DFT results

At the r²SCAN level, Mg3NiU2Ru3SbO20 (Cmm2) shows a shear modulus of 82 GPa and a Young's modulus of 212 GPa.
At the HSE level, orthorhombic lead(II) oxide (Cmcm, No. 63) shows a calculated least direct gap of 2.32 eV. In experiments on PbO (P4/nmm), the smallest direct gap is 2.84 eV (300 K, optical absorption).
At the r²SCAN + SOC level, p-type carriers in trigonal SiAs4Te7 (P-3m1, No. 164) (remark: The undoped crystal's own electrons and holes change the coefficient by 10 μV/K or more up to 10¹⁹ per cm³ at 300 K, up to 10²⁰ at 600 K and up to 10²⁰ at 900 K, and the second set's often at heavier doping and lower temperature too. Those values, of which some even have their sign reversed, hang on the gap, and on giving electrons and holes the same relaxation time. r2SCAN usually makes a gap too narrow. HSE06 gives these bands a gap of 0.17 eV) shows a Seebeck coefficient at 600 K (doping 1e+20 per cm³) of 145 μV/K and a Seebeck coefficient at 600 K (doping 1e+21 per cm³) of 30 μV/K.
According to r²SCAN with HSE06 band edges, a vacant Hf site (Va_Hf) in monoclinic hafnium oxide (P2_1/c, No. 14) (at the allowed chemical potentials that minimize its formation energy) (remark: further charges may be stable) has a formation energy with Fermi level at valence band top (charge +1) of 6.08 eV, a formation energy with Fermi level at valence band top (charge 0) of 6.67 eV, a formation energy with Fermi level at valence band top (charge -1) of 8.52 eV, a formation energy with Fermi level at valence band top (charge -2) of 10.45 eV, a formation energy with Fermi level at valence band top (charge -3) of 11.94 eV and a formation energy with Fermi level at valence band top (charge -4) of 14.04 eV.
According to r²SCAN, PdPt5Zn2 (Pbam) has a plasma frequency of 5.28 eV, a rms Fermi velocity of 3.91 ×10⁵ m/s, a resistivity times mean free path of 7.86 ×10⁻¹⁶ Ω m², a lowest plasma frequency of 5.02 eV, a highest plasma frequency of 5.46 eV and a resistivity times mean free path along best axis of 7.51 ×10⁻¹⁶ Ω m².
At the r²SCAN level, CSi3 (P2/m) shows a calculated band gap of 0.00 eV.
At the r²SCAN+U level, rhombohedral FrFeSe2O8 (R-3, No. 148) shows a net moment of 0.00 μB per atom.
According to r²SCAN with HSE06 band edges, N incorporated on the O sublattice (N_O) in tetragonal thorium oxyselenide (P4/nmm, No. 129) has a transition level above valence band (0/-1) of 0.01 eV and a transition level below conduction band (0/-1) of 1.60 eV.